First-principles data

Ag3 In1 Sc4 (#166) was studied in r²SCAN, where its CIE 1976 lightness equals 72, its a* (CIELAB colour) equals -2, its CIELAB b* equals 1 and its colour coordinate C* (CIELAB) equals 2.

NaAlP (C2/m) was studied in r²SCAN shifted to the HSE06 gap, where its RI (long-wavelength limit) equals 2.72, its high-frequency dielectric constant equals 7.40, its index of refraction at 589 nm equals 3.15, its birefringence in the long-wavelength limit equals 0.174, its birefringence (λ = 589 nm) equals 0.460 and its direct-transition absorption onset at α = 1 × 10⁴ cm⁻¹ equals 2.15 eV.

Al3 Ca1 La1 S7 (#4) was studied in PBEsol ΔSCF, scaled to measurement, where its estimated E_abs (Ce³⁺, lowest 4f→5d) equals 3.14 eV.

Within SOGGA, Cd1 Cl6 Na2 Pb1 (#146) (remark: doubtful: it includes the strain energy of another functional's geometry) is found to have a heat of formation of -1.37 eV per atom.

Within r²SCAN, Al1 Bi2 Hf3 Zr3 (#189) is found to have a wavelength of the reflectance dip of 470 nm and a reflectance at the dip of 41 %.

Within r²SCAN, fcc Ta is found to have a V/N of 18.7 A^3/atom. Experiment gives Ta (P-421m) a volume of 18.41 Å³/atom (diffraction).

A rubidium vacancy (V_{Rb}) in B3 O9 Rb1 Zn4 (#13) was studied in DD-RSH-CAM (remark: further charges may be stable), where its acceptor level (−1/0) above E_v equals 2.42 eV and its acceptor level (−1/0) below E_c equals 4.88 eV.

Within r²SCAN+U, Ba1 C1 F2 Mn1 O3 (#176) is found to have a V/N of 12.9 A^3/atom. Experimentally, it has a volume of 12.95 Å³/atom (diffraction).

The (001) face of Fe1 La3 O7 (#63) (top layer a half-occupied layer of LaFe, then 2 O, from the bulk band edges) was studied in HSE, where its surface EA equals 5.95 eV.

Within r²SCAN, Ag4AsSe4Cl (P4/n) is found to have a V/N of 24.6 A^3/atom.

Within r²SCAN+rVV10 with HSE06 band edges, the tetragonal CuAlS2(101)/orthorhombic perovskite BaTiO3(010) heterojunction is found to have a valence band lineup (film measured from the substrate) of 2.63 eV and a conduction band lineup (film measured from the substrate) of 2.25 eV.

Br6 Cu2 Fe1 (#15) was studied in r²SCAN+U+rVV10, where its V/N equals 27.7 A^3/atom.

Within r²SCAN, Nb4ZnSi7 (C2) is found to have a calculated E_gap of 0.00 eV.

Within r²SCAN + SOC, holes in Ga2 Mg2 S3 Se2 (#164) is found to have a Seebeck coefficient (1e+18 cm⁻³ doping, 900 K) of 751 μV/K, a Seebeck coefficient (1e+19 cm⁻³ doping, 900 K) of 552 μV/K, a Seebeck coefficient (1e+20 cm⁻³ doping, 900 K) of 354 μV/K and a Seebeck coefficient (1e+21 cm⁻³ doping, 900 K) of 162 μV/K.

Within OFR2, fluorite-type PtSn2 (#225) (+2.4% (110) biaxial strain) is found to have a near-Fermi-level density of states (DOS, window half-width ≈ 0.2 eV) of 0.360 states/eV per atom, an average Fermi velocity of 8.381 10⁵ m/s, a strain energy per atom of 11.03 meV/atom and a half-trace of the in-plane stress tensor (compression negative) of 3.179 GPa.

Within r²SCAN, Ag12 Se1 Te6 (#148) is found to have a N(E_F) of 0.46 per eV per atom.

Within HSE06 + SOC, Cu2 Mg1 Sn1 Te4 (#121) is found to have a thermoelectric power of the undoped crystal parallel to the a axis at 600 K of -204 μV/K, a thermoelectric power of the undoped crystal parallel to the a axis at 900 K of -112 μV/K, an intrinsic Seebeck coefficient along the c axis at 600 K of -59 μV/K and an intrinsic Seebeck coefficient along the c axis at 900 K of 55 μV/K.

Within r²SCAN+rVV10 with HSE06 band edges, the tetragonal BiOCl(001)/tetragonal SnO2(100) heterojunction is found to have a valence band lineup (film measured from the substrate) of 0.787 eV and a conduction band lineup (film measured from the substrate) of 1.30 eV.

Cs2Sc2PaS6 (C2/m) was studied in r²SCAN+rVV10, where its width of the fully spin-polarized energy window below the VBM equals 2.23 eV and its width of the fully spin-polarized energy window above the CBM equals 0.08 eV.

Within r²SCAN, Al3 C3 Tm1 (#194) is found to have a V/N of 12.2 A^3/atom.

Sc8 Te1 (#189) was studied in r²SCAN, where its SC gap equals 0.027 meV, its London penetration depth λ_L equals 97 nm, its SC coherence length (ξ) equals 1300 nm, its electronic specific heat coefficient γ including electron-phonon enhancement equals 30 mJ/(K² mol of formula units), its N(E_F) for both spins equals 1.03 per eV per atom and its plasma frequency ω_p equals 2.4 eV.

Al1 Cu1 Pd1 Ti1 (#216) was studied in r²SCAN, where its CIE 1976 lightness equals 71, its a* (CIELAB colour) equals 5, its CIELAB b* equals 3 and its colour coordinate C* (CIELAB) equals 6.

YVO3 (P63cm) was studied in r²SCAN+U, where its electric field gradient V_zz at V equals -8.47 ×10²¹ V/m², its asymmetry parameter of the electric field gradient at V equals 0.06, its magnitude of e²qQ/h at the V site equals 10.6 MHz and its maximum vanadium nuclear quadrupole resonance (NQR) frequency equals 2.28 MHz.

CaGe (Cmcm) (+3% biaxial strain in the (001) plane) was studied in r²SCAN, where its a-axis lattice constant equals 4.692 Å, its b-axis length equals 11.10 Å, its lattice parameter c equals 3.960 Å, its D_calc equals 3.631 g cm⁻³, its average nearest-neighbor distance ⟨d_NN⟩ equals 2.866 Å and its minimum first-shell distance around Ge equals 2.587 Å. In the lab, CaGe (Cmcm) shows a = 4.57, b = 10.832, c = 3.998 Å (single crystal, 200 K, single-crystal X-ray diffraction, on the paper's own axes).